compound, symmetry, system, method, remark, result, observed
Al1 Ga1 Sb2, R3m, silicon substitutional on aluminum, DD-RSH-CAM, -, (0/+1) donor level above the valence band 1.16 eV; (0/+1) donor level below the conduction band 0.00 eV, -
Nb5 W1, C2/m, using the WMo₅ cell parameters, PBEsol, -, lowest zone-centre optic mode frequency (negative when imaginary) 154.1 cm^-1, -
LaY3O6, C2, "F on O's site, site 4c at 0.16 0.41 0.02, in the growth that favours it most", r²SCAN with HSE06 band edges, further charges may be stable, formation energy E_f of the defect with charge +1 for a Fermi level at the top of the valence band -3.80 eV, -
Ni1 Pt3 Ta1, C2/c, -, PBEsol, -, calculated E_gap 0.00 eV, -
Ag3 La2 Zn1, Pmm2, -, r2SCAN, -, average atomic basin volume of lanthanum from Bader analysis 23.7 Å³; average atomic basin volume of silver from Bader analysis 25.5 Å³; average atomic basin volume of zinc from Bader analysis 21.4 Å³, -
dhcp gold, -, -, r2SCAN, -, average volume per atom 17.6 A^3/atom, "Au (Fm-3m): volume = 16.88 Å³/atom (293 K, diffraction)"
γ-GaSe, R3m, -, r²SCAN+rVV10, -, upper bound on the polarization switching barrier 310 meV atom⁻¹; upper limit on the depth of the polar energy well 4.1 meV atom⁻¹; nonpolar reference energy per atom above the polar state 4.1 meV atom⁻¹, -
Cl3 I1 Sn2, C2/m, -, r²SCAN+rVV10, -, formation energy -0.99 eV atom⁻¹, -
In1 O11 P4, P-1, -, HSE06, -, "calculated smallest direct band-gap energy Eg,dir 3.32 eV; calculated band gap with SOC 3.33 eV", -
(0001) potassium scandium tungstate surface, P-3m1, -, r²SCAN+rVV10, -, surface IP 7.07 eV, -
Ag2 As1 Cs4 P1, Amm2, -, r²SCAN+rVV10 shifted to the HSE06 gap, -, na(589 nm) 3.41; refractive index nb at 589 nm 2.60; nc(589 nm) 3.45, -
Pm-3m YPt₃(100) on Pm-3m BaZrO₃(100), -, -, r²SCAN+rVV10, this method failed a lab check: work of separation, interface separation energy 2.28 J m-2, -
As1 N3 Ti4, P6₃/mmc, -, r2SCAN, -, imaginary part of the dielectric constant due to interband transitions at 3 eV 7.2; imaginary part of the dielectric constant due to interband transitions at 5 eV 8.7, -
anti-CdCl2-type cesium oxide, R-3m, conduction electrons, HSE06 with spin–orbit coupling, -, thermoelectric power at 600 K and a carrier density of 1e+18 cm⁻³ -460 uV/K; thermoelectric power at 600 K and a carrier density of 1e+19 cm⁻³ -266 uV/K; thermoelectric power at 600 K and a carrier density of 1e+20 cm⁻³ -102 uV/K, -
Pb4 S2 Se3 Zn1, R-3m, -, r²SCAN+SOC, -, formation energy -0.53 eV atom⁻¹, -
K8 P2 S1, Immm, -, r²SCAN+rVV10, -, calculated E_gap 1.01 eV, -